Simulation summary

Formula, Space group, Case, Method, Remark, Result, experiment
wurtzite GaN, -, "zinc–vacancy pair moving on the gallium sublattice, -4 charge state", RPA+ on r2SCAN's orbitals, "The guest and the vacancy have formal charges of one sign, so they may repel, and be kept together only by the definition; this method missed its lab check", migration barrier in the (0 0 1) plane 2.24 eV, -
LaPd4B, P6/mmm, -, r²SCAN, -, imaginary part of the dielectric constant due to interband transitions at 3 eV 13; imaginary part of the dielectric constant due to interband transitions at 5 eV 8.1, -
TiPdGe, Pnma, -, r²SCAN, -, lattice parameter along the a axis 6.402 Å; cell length b 3.845 Å; length of lattice vector c 7.555 Å; ρ 8.105 g/cm^3; mean distance to the closest neighbouring atom 2.524 Å; minimum nearest-neighbour distance for Pd 2.458 Å, "a = 6.371, b = 3.857, c = 7.537 Å (X-ray diffraction, on the paper's own axes)"
RbRhSeS, "R3m, No. 160", -, r²SCAN, -, VB1–VB2 splitting 0.35 eV, -
W2C, P-31m, -, r²SCAN, -, ωp 4.97 eV; Fermi velocity vF (rms) 4.66 ×10⁵ m/s; product of resistivity and mean free path 9.75 ×10⁻¹⁶ Ω m²; smallest principal plasma frequency 4.93 eV; ħω_p (max) 5.06 eV; ρ0λ along the best axis 9.29 ×10⁻¹⁶ Ω m², -
Cu3TeS, "P2_1/m, No. 11", -, r2SCAN+rVV10, -, density of electronic states at εF 0.55 per eV per atom, -
Sc2Hf, "C2/m, No. 12", -, r²SCAN, -, stiffness matrix element C11 120 GPa; stiffness matrix element C12 38.0 GPa; stiffness matrix element C13 40.6 GPa; stiffness matrix element C22 141 GPa; stiffness matrix element C23 44.2 GPa; stiffness matrix element C33 136 GPa, -
ZrMnO4, "P2_1/c, No. 14", under 1.5 GPa, PBEsol, -, mh* (harmonic average over directions) 2.333 m₀; largest local magnetic moment (spin contribution) 2.609 μB, -
EuAg2Zn2, "I4/mmm, No. 139", -, SevenNet-l3i5 (machine-learned potential), -, frequency of the lowest Γ-point optical mode (negative values denote imaginary frequencies) 67.83 1/cm, -
Y2MgAl2, "Cmmm, No. 65", -, r²SCAN, -, 4d-projected electron count per Y site in the occupied bands 2.3; centroid of the occupied Y 4d PDOS (EF = 0) -1.36 eV; 3p-projected electron count per Al site in the occupied bands 2.4; centroid of the occupied Al 3p PDOS (EF = 0) -2.25 eV, -
Sc2AuZn2, "I4mm, No. 107", -, r²SCAN, -, volume per atom 17.8 Å3/atom, -
Cu3NiSe2S2, "Cmm2, No. 35", -, optB88-vdW, -, volume per atom 19.1 Å3/atom, -
Ru3AlGe2, "Cmmm, No. 65", -, r²SCAN, -, absorption cross section per unit volume of a small sphere in water from 400 to 700 nm 11 μm²/μm³; absorption cross section per unit volume of a small sphere in water from 700 to 1350 nm 12 μm²/μm³, -
ZrMoSe3Te, "P3m1, No. 156", -1% isotropic strain within the (0001) plane, HSE03, -, theoretical band gap Eg 0.00 eV, -
GeSi2O6, "C2/c, No. 15", "nitrogen substitutional on oxygen, crystallographic site 8f, atomic coordinates (0.11, 0.3, 0.15)", r2SCAN with HSE06 band edges, further charges may be stable, emission bandwidth at 300 K for hole capture by a center of charge -1 0.79 eV, -
(100)-oriented Rh5Cu surface, "C2/m, No. 12", film 11.9 angstroms in thickness, HSE06, -, density of states within about 0.2 eV of the Fermi energy 0.816 states/eV per atom, -
ScGaAl2O6, C2/c, -, r²SCAN, -, band gap pressure coefficient 37.2 meV/GPa; theoretical volume deformation potential of the band gap aV -6.66 eV; theoretical logarithmic volume derivative of the minimum direct bandgap -6.77 eV; bulk modulus under hydrostatic loading 179 GPa, -
LaScO3, R-3c, -, r2SCAN shifted to the HSE06 gap, -, threshold energy for direct absorption of 1 per micrometer 6.04 eV; theoretical optical absorption onset relative to Eg 0.23 eV; threshold energy for direct absorption of 10 per micrometer 6.20 eV; direct optical absorption coefficient α at λ = 589 nm 0.00 per μm; maximum theoretical PV efficiency for a 0.5-micrometer-thick absorber (direct absorption only) 0.0 %, -
RuRhPdPt, "P4mm, No. 99", -, r²SCAN, -, bulk elastic modulus 259 GPa, -
C15 PuNi2, "Fd-3m, No. 227", -, optPBE-vdW, doubtful: the cell is unstable against strain in DFT, bulk elastic modulus 124 GPa, -
La5Al2Sn2, "Cmce, No. 64", -, r²SCAN, -, EFG tensor eigenvalue Vzz for Al -0.96 ×10²¹ V/m²; asymmetry parameter η of the Al EFG tensor 0.38; absolute value of the nuclear quadrupole coupling constant of aluminum 3.39 MHz; highest-frequency Al NQR line 0.989 MHz; EFG tensor eigenvalue Vzz for Sn 10.2 ×10²¹ V/m²; asymmetry parameter η of the Sn EFG tensor 0.18, -
(001)-oriented Y2Cu2O5 surface, "Pnma, No. 62", CuO2 termination above Y2CuO3, r²SCAN, -, empty surface state depth below EC 0.22 eV; tensile surface stress τ averaged over in-plane directions 0.3 N/m, -
Ag2HgSnTeSe3, "P1, No. 1", -, r²SCAN, -, magnetization M 0.00 μB/atom, -
Mg5HgSe4Te2, "P3m1, No. 156", -, r²SCAN, -, frequency of the lowest Γ-point optical mode (negative values denote imaginary frequencies) 19.54 1/cm, -
Ba3MoO6, R-3, -, r²SCAN, -, formation energy -2.75 eV/atom, -
Ca2Mg(PO4)2·2H2O, P-1, -, r²SCAN, -, conduction-band effective mass 0.50 m₀, -
KPd2Bi2, "C2/m, No. 12", -, r2SCAN+rVV10, -, ωp 3.91 eV; Fermi velocity vF (rms) 5.64 ×10⁵ m/s; product of resistivity and mean free path 18.8 ×10⁻¹⁶ Ω m²; smallest principal plasma frequency 3.19 eV; ħω_p (max) 4.62 eV; ρ0λ along the best axis 13.6 ×10⁻¹⁶ Ω m², -
Ba8PtP2, "C2/m, No. 12", -, r²SCAN, -, local magnetic moment on P 0.04 μB, -
"tetragonal CdZnTe2(112) [zincblende (110)]/chalcopyrite AgGaTe2(110) interface, coincidence cell 2", -, -, r2SCAN+rVV10, not checked against measurements, valence band step from AgGaTe2 to CdZnTe2 -0.24 eV; conduction band step from AgGaTe2 to CdZnTe2 0.27 eV, -
zinc-blende BeS, F-43m, at 600 K, r²SCAN, -, phonon frequency below which 50% of the heat is carried 157 1/cm; phonon frequency below which 90% of the heat is carried 266 1/cm, -
ScTaGe, "I4/mmm, No. 139", -, r2SCAN+rVV10, -, volume per atom 18.7 Å3/atom, -
zinc-blende GaP, "F-43m, No. 216", pair made of a zinc substitutional on gallium and a silicon substitutional on gallium, HSE06, shallow levels aren't counted, stable charge state for all Fermi levels in the gap 0 e, -